Q: What does r2SCAN give for Au₂S [Pn3̄m, no. 224]?
A: The ΔHf is -0.11 eV/atom.

Q: What does r2SCAN give for VTaH₂ [P2/m, no. 10]?
A: The ΔHf is -0.20 eV/atom.

Task: estimate the PET-MAD-S 1.6 (machine-learned potential) result for ordered Mg₀.₂Cd₀.₂Zn₀.₆Se [R3m, no. 160].
Answer: ΔHf -0.95 eV/atom

Q: What does r2SCAN+rVV10 give for SnRbAs [P6₃mc, no. 186]?
A: The ΔHf is -0.46 eV/atom.

Q: What does r2SCAN give for Sc₃Dy₂S₆ [C2/m, no. 12]?
A: The ΔHf is -2.28 eV/atom.

Q: What does r2SCAN give for LuRu2In [Fm-3m]?
A: The ΔHf is -0.24 eV/atom.

Q: What does r2SCAN+rVV10 give for Ba₃SiS [Pm3̄m, no. 221]?
A: The ΔHf is -0.90 eV/atom.

Task: estimate the r2SCAN result for AgInS2 [Pna21].
Answer: ΔHf -0.57 eV/atom

Task: estimate the r2SCAN+U result for CrLiGeO₄ [Cmcm, no. 63].
Answer: ΔHf -2.17 eV/atom

Task: estimate the r2SCAN+rVV10 result for ordered Na₀.₅Li₀.₅Cl [I4₁/amd, no. 141].
Answer: ΔHf -2.12 eV/atom

Task: estimate the r2SCAN result for Ag₂Ca [Imma, no. 74].
Answer: ΔHf -0.28 eV/atom
Experimentally, it has a formation enthalpy of -72 kJ/mol (by solution calorimetry).

Q: What does vdW-DF3-opt2 give for NbSiTe [P4/nmm, no. 129]?
A: The ΔHf is -0.49 eV/atom.

Q: What does r2SCAN+rVV10 give for Lu₂TeO₆ [P2₁/c, no. 14]?
A: The ΔHf is -2.74 eV/atom.

Q: What does PBE give for AlRu₂Ta [P4/mmm, no. 123]?
A: The ΔHf is -0.66 eV/atom.

Q: What does HSE06 give for TiLi₄O₄ [P4̄3m, no. 215]?
A: The ΔHf is -2.40 eV/atom.

Task: estimate the r2SCAN+U result for CoCsF₄ [P6̄2m, no. 189].
Answer: ΔHf -2.52 eV/atom